Calculated properties

Q: What does r2SCAN+D3(BJ) give for Mg2CdHgS2Se2 [Pmm2] (+3% biaxial strain in the (010) plane)?
A: The lowest optical-branch frequency at the BZ center (negative for an imaginary mode) is 28.64 cm⁻¹, the average electronic part of the relative permittivity is 5.501 and the orientationally averaged refractive index in the long-wavelength limit is 2.345.

Q: What does DFT (r2SCAN) give for Ir3RuMn [C2/m]?
A: The theoretical band gap Eg is 0.00 eV.

Q: What does DFT-PBEsol give for KRbLi2Te2 [P4mm]?
A: The low-frequency dielectric constant is 8.6.

Q: What does DFT (r2SCAN) give for BiZnPt [F-43m]?
A: The Pt 5d projected DOS at the Fermi level (states/eV per Pt atom) is 0.19, the Zn 3d projected DOS at the Fermi level (states/eV per Zn atom) is 0.009, the Bi 6s projected DOS at the Fermi level (states/eV per Bi atom) is 0.020 and the Bi 6p projected DOS at the Fermi level (states/eV per Bi atom) is 0.50.

Q: What does DFT (r2SCAN) give for Ir3V2Mg [P4/mmm]?
A: The E_form is -0.55 eV/atom.

Q: What does MS-B86bl give for Pb replacing Bi (Pb_Bi) in Bi2PdZr6 [P31m] (1 out of 6) (remark: doubtful: it includes the strain energy of another functional's geometry)?
A: The ΔE_sub is 0.38 eV.

Q: What does PET-OMat-S (machine-learned potential) give for ReSTe [F-43m]?
A: The lowest optical-branch frequency at the BZ center (negative for an imaginary mode) is 83.41 cm⁻¹.

Task: estimate the DFT (r2SCAN) result for TiAsO4F [C2/c].
Answer: dE_g/dP 34.1 meV/GPa, theoretical hydrostatic deformation potential of the gap (dE_g/dlnV) -1.67 eV, theoretical V(∂Eg^dir/∂V) -2.16 eV and bulk modulus 48.9 GPa

Q: What does DFT (r2SCAN) give for skutterudite Co2Ge3S3 [R-3]?
A: The B/G is 1.30, the longitudinal acoustic velocity is 6.56 km s⁻¹, the transverse acoustic velocity is 4.04 km s⁻¹, the average sound velocity is 4.46 km s⁻¹, the Debye characteristic temperature is 527 K and the lower limit of lattice thermal conductivity is 1.3 W/(m K).

Q: What does rVV10 give for TiHf2S2Se4 [P3m1] (under biaxial strain of -4.5% in the (0001) plane)?
A: The lowest optical-branch frequency at the BZ center (negative for an imaginary mode) is 20.07 cm⁻¹.

Task: estimate the r2SCAN+rVV10 result for ordered AgTe0.5S1.5 [Cmc2_1].
Answer: mean energy of the filled sulfur 3p states measured from the valence band edge -2.98 eV

Q: What does r2SCAN+rVV10 give for bismuth triiodide [R-3]?
A: The layer exfoliation energy is 12.0 meV/Å², the E_exf per atom is 74 meV atom⁻¹ and the ionisation energy I of the free-standing layer is 6.74 eV.

Q: What does r2SCAN+U and HSE06 give for VBiO3 [P2_1/c]?
A: The vibrational frequency with the highest IR intensity is 385 cm⁻¹, the intensity of the strongest IR band is 745 km/mol, the total infrared intensity is 6072 km/mol and the max. polar LO freq. is 652 cm⁻¹.

Q: What does vdW-DF-cx give for gray arsenic?
A: The lattice parameter along the a axis is 3.787 Å and the lattice constant c is 10.237 Å.
Experiment gives As (R-3m) a = 3.76, c = 10.555 Å (powder, 298 K).

Task: estimate the DFT-PBEsol result for Ba2PdTe [R-3m].
Answer: E_form -0.98 eV/atom

Task: estimate the r2SCAN+rVV10 result for Bi2AgO3F [P2_1/m].
Answer: modulus of elasticity in shear 24.4 GPa, Young's modulus E 64.6 GPa, Poisson's coefficient ν 0.33, volumetric mass density 8.77 g/cc, bulk modulus 59.4 GPa and A^U 1.6

Task: estimate the hybrid DFT (HSE06) result for VTi4N4 [I4/m].
Answer: D(E) averaged from about 0.2 eV below to about 0.2 eV above EF 0.314 states/eV per atom

Q: What does DFT (r2SCAN) give for ZrHf2N2 [R-3m]?
A: The bare conduction-electron plasma energy Ep is 3.49 eV, the minimum unscreened plasma energy over polarizations is 3.05 eV, the lowest bulk plasmon energy is 9.72 eV, the plasmonic quality factor −ε1/ε2 at 633 nm is 0.24, the fraction of incident sunlight absorbed by an opaque specimen is 43 % and the luminous transmittance of a 10 nm thick film is 31 %.

Task: estimate the r2SCAN+rVV10 with HSE06 band edges result for P42/mmc PtS(101) on I4/mmm Ca4P2O(001).
Answer: VBM of the film relative to the substrate 0.281 eV and CBM of the film relative to the substrate -0.188 eV

Task: estimate the HSE06 + SOC result for ordered PtTe0.5Se1.5 [C2/m].
Answer: ni at 300 K 1.2e+17 cm⁻³, ni at 600 K 5.8e+18 cm⁻³ and ni at 900 K 2.7e+19 cm⁻³

Task: estimate the SevenNet-l3i5 (machine-learned potential) result for MoPt2-type Ni2Cr.
Answer: lowest optical-branch frequency at the BZ center (negative for an imaginary mode) 148.0 cm⁻¹

Q: What does r2SCAN+U give for SnMnTl2F6 [R-3]?
A: The mean Bader atomic volume of thallium is 28.3 Å³, the mean Bader atomic volume of manganese is 9.8 Å³, the mean Bader atomic volume of tin is 18.5 Å³ and the mean Bader atomic volume of fluorine is 14.9 Å³.

Q: What does DFT (r2SCAN) give for GaInCaO4 [Cmcm]?
A: The E_hull is 95 meV atom⁻¹, the E_coh is 4.94 eV/atom and the volumetric mass density is 4.97 g/cc.

Q: What does PET-MAD-S 1.6+D3(BJ) (machine-learned potential) give for Rb2SnCl2Br4 [C2/m]?
A: The lowest optical-branch frequency at the BZ center (negative for an imaginary mode) is 18.49 cm⁻¹.